Simulation summary

stannic sulfide (SnS2) (space group Pbcn, No. 60)
functional: DFT-r2SCAN
remark: without LO-TO splitting
highest zone-center phonon: 348 cm⁻¹
observed: SnS2 (P-3m1): highest zone-centre phonon 339 cm⁻¹ (single crystal, room-temperature far-infrared reflectivity)

AlNi3Ta2(10-10) surface (space group P63/mmc, No. 194), t_film = 12.6 Å
functional: DFT-r2SCAN
mean distance to the nearest neighbour: 2.482 Å
distance between the film's outermost nuclei: 11.27 Å
shortest distance between two atoms: 2.310 Å

MnZrGe2 (space group Pbam, No. 55)
functional: DFT-r2SCAN
volume: 16.5 Å³ per atom

crystalline Ti3ZrC4 on a-ZrO2, with 4.5 interfacial O atoms per nm²
functional: r2SCAN with HSE06 band edges
remark: a learned potential made the glass; doubtful
hole barrier: 4.328 eV

Fe2CeBr8 (space group C2/m, No. 12)
functional: r2SCAN+U+rVV10
field gradient Vzz (Fe): 13.2 ×10²¹ V/m²
field gradient's asymmetry (Fe): 0.32

KBaAg2Te4 (space group I4mm)
functional: r2SCAN+rVV10
width of hyperbolic range: 1.70 eV
mean interband ε2 from 800 to 2500 nm: 2.8

cubic Cu (100) on top of orthorhombic GeAsSe (001)
functional: r2SCAN+rVV10 with HSE06 band edges
remark: this method failed a lab check: a barrier's change between two metals on one substrate
electron barrier: 0.91 eV
hole barrier: 1.37 eV

Ca4SbNTe (space group Cmcm, No. 63)
functional: r2SCAN+rVV10
gap slope with pressure: -46.4 meV/GPa
calculated gap slope with log volume: 2.42 eV
calculated least direct gap slope with log volume: 1.91 eV
hydrostatic bulk modulus: 52.1 GPa